First-principles data

F3La (#62) was studied in r2SCAN, where its formation enthalpy equals -4.50 eV per atom. Experiment gives F3La (P-3c1) a formation enthalpy of -405 kcal/mol (298 K).
H6RhSc (#166) (lattice parameters set to YRhH6 values) was studied in HSE06, where its calculated E_g equals 1.08 eV.
Within r2SCAN+rVV10 and r2SCAN, HgMgSe2 (#33) is found to have an elastic modulus c11 of 71.5 GPa, an elastic modulus c12 of 44.1 GPa, an elastic modulus c13 of 37.8 GPa, an elastic modulus c22 of 70.1 GPa, an elastic modulus c23 of 37.4 GPa and an elastic modulus c33 of 83.7 GPa.
Within r2SCAN, wurtzite CdO (P63mc) (at 300 K) is found to have a phonon frequency at 50% of cumulative κ_lat (grain size 100 nm) of 67 1/cm and a phonon frequency at 90% of cumulative κ_lat (grain size 100 nm) of 153 1/cm.
F6Hg3Os (#12) was studied in r2SCAN+rVV10, where its magnitude of the Os spin magnetic moment with spin-orbit coupling equals 1.36 μB.
Within r2SCAN+U, AlFeIn2O6 (#146) is found to have a mass-specific isochoric heat capacity at 298 K of 0.460 kJ/(kg K).
Within r2SCAN+rVV10 shifted to the HSE06 gap, Ba2Li3S6U (#12) is found to have a static index of refraction (electronic only) of 2.18, an optical dielectric constant of 4.77, a n at 589 nm of 2.29, a birefringence in the long-wavelength limit of 0.037, an optical birefringence at 589 nm of 0.036 and an Abbe number of 14.
a Pb2OClF(111)/monoclinic Ga2O3(100) junction was studied in r2SCAN+rVV10, where its ideal work of separation equals 0.544 J m⁻², its shortest interatomic distance across the interface equals 1.95 Å and its interface dipole potential step ΔV equals -0.994 eV.
Within TASK, F6FeIn (#148) (remark: not the ground state) is found to have a maximum spin magnetic moment on a single atom of 4.401 μB.
The (102) surface of Mn3Fe (Pmmm) was studied in r2SCAN, where its γ_surf equals 1.87 J m⁻².
AuCaSb (#194) was studied in r2SCAN + SOC (remark: The undoped crystal's own electrons and holes change the coefficient by 10 μV/K or more up to 10²⁰ per cm³ at 300 K, up to 10²⁰ at 600 K and up to 10²⁰ at 900 K, and the second set's often at heavier doping and lower temperature too. Those values, of which some even have their sign reversed, hang on the overlap, and on giving electrons and holes the same relaxation time. r2SCAN can close a real gap), where its S_undoped(300 K) equals 28 μV/K, its S_undoped(600 K) equals 5 μV/K and its S_undoped(900 K) equals -13 μV/K.
Within r2SCAN+rVV10, Cl6CsLiNb (#163) is found to have a valence-band hole effective mass within the ab plane of 15 m0.
Within r2SCAN+rVV10 shifted to the HSE06 gap, RaTl2Po2 (R-3m) is found to have a static index of refraction (electronic only) of 3.22, an optical dielectric constant of 10.4, a n at 589 nm of 4.31, a birefringence in the long-wavelength limit of 0.281, an optical birefringence at 589 nm of 0.665 and a direct absorption onset at α = 1 μm⁻¹ of 2.01 eV.
Within HSE06 + SOC, electrons in Sr2CaWO6 (I4/m) is found to have a maximum PF/τ at 300 K of 14 ×10¹⁰ W/(m K² s), a maximum PF/τ at 600 K of 38 ×10¹⁰ W/(m K² s) and a maximum PF/τ at 900 K of 53 ×10¹⁰ W/(m K² s).
(In2O3)0.515(GeO2)0.288(ZnO)0.197 glass was studied in r2SCAN+rVV10 (remark: a learned potential made the glass), where its density equals 6.336 g/cc, its E-modulus equals 100.287 GPa, its mean coordination of the cations equals 5.263, its average bond length d_avg equals 2.081 Å and its energy of formation ΔE_f equals -1.760 eV per atom.
Within PBEsol, beta-NaS (P63/mmc) is found to have a formation enthalpy of -0.85 eV per atom. As measured, it has a formation enthalpy of -398 kJ/mol for Na2S2, or -1.03 eV/atom (powder, 298.15 K, experimental value quoted from the National Bureau of Standards tables).
rutile-type CoF2 was studied in optB86b-vdW, where its spin moment at the Co site equals 2.50 μB. In the lab, it shows an ordered moment of 2.57 μB (rutile, powder, for Co, neutron diffraction).
A defect pair of a scandium atom occupying a hafnium lattice site and a gallium atom occupying a hafnium lattice site in HfO4Zr (#7) (chemically ordered alloy) was studied in HSE06 (remark: Ga_Hf–Sc_Hf(-4) can rearrange into a lower defect; some electrons of Ga_Hf–Sc_Hf(-4) may be the host's own; the host may rearrange around Ga_Hf–Sc_Hf(-4)), where its metastable (−4/−3) defect level above the top of the valence band equals 5.27 eV and its metastable (−4/−3) defect level below the bottom of the conduction band equals 0.31 eV.
Within SOGGA, Sr2AgO2I (R-3m) is found to have a lowest q = 0 optical phonon frequency ν_opt (minus sign if imaginary) of 52.14 1/cm, a relative permittivity ε_r (electronic contribution, averaged over directions) of 4.353, an E_onset (α = 10 μm⁻¹) of 3.134 eV, a reflectance at 589 nm of 15.98 %, a n at 589 nm of 2.332 and an extinction coefficient k at 589 nm of 0.000.
Within r2SCAN, BaO6PdRu (#149) is found to have a nearest-neighbour Ru–O distance of 1.92 Å, a nearest-neighbour Pd–O distance of 1.98 Å and a nearest-neighbour Ba–O distance of 2.67 Å.
Within PBEsol, Cs2Pb2I2Cl3Br (Amm2) (+5.4% shear strain between [100] and [001]) is found to have a lowest q = 0 optical phonon frequency ν_opt (minus sign if imaginary) of 12.97 1/cm.
CdGeO5Si (#15) was studied in PBEsol, where its ε(0) equals 12.2.
A magnesium vacancy defect in CuGaMg2Se4 (#121) (under the most favorable growth conditions for the defect) was studied in r2SCAN with HSE06 band edges (remark: further charges may be stable), where its formation energy (charge +2, Fermi level at VBM) equals 1.97 eV, its formation energy (charge -1, Fermi level at VBM) equals 2.01 eV and its formation energy (charge -2, Fermi level at VBM) equals 3.28 eV.
Within r2SCAN, CdLiO2Rb (#12) is found to have a shear modulus of elasticity of 15 GPa and an E-modulus of 42 GPa.
CaO3Sn (#63) was studied in HSE06, where its calculated E_g equals 4.32 eV. Experimentally, CaO3Sn (Pnma) has a band gap of 4.4 eV (powder, diffuse reflectance).
Within r2SCAN, O8Sr2W3 (#12) (-3.6% biaxial strain parallel to (010)) (remark: doubtful) is found to have an energy difference ΔE with respect to the unstrained lattice of 34.42 meV/atom.
AsHK2Sn (#11) was studied in r2SCAN+rVV10, where its V/N equals 28.1 Å3/atom.
Within HSE06, the (001) face of O12ScY7 (#15) (top layer YO2, then YScO2, from the bulk band edges) is found to have a surface EA of 0.54 eV.
GaO6OsSr (#149) was studied in r2SCAN shifted to the HSE06 gap, where its ordinary-ray index of refraction at a wavelength of 589 nm equals 2.03 and its index of refraction along c at a wavelength of 589 nm equals 2.42.
Within r2SCAN+rVV10 with HSE06 band edges, Sb on Te's site in ZnTe (F-43m) (in the growth that favours it most) (remark: further charges may be stable) is found to have a formation energy (charge -1, Fermi level at VBM) of 1.30 eV.
As2GeY4 (#122) was studied in r2SCAN, where its bulk modulus B equals 76 GPa.
Within r2SCAN+rVV10, a HoAuSn(110)/CuGaSe2(110) junction is found to have an ideal work of separation of 1.35 J m⁻², a shortest interatomic distance across the interface of 2.45 Å and an interface dipole potential step ΔV of -0.725 eV.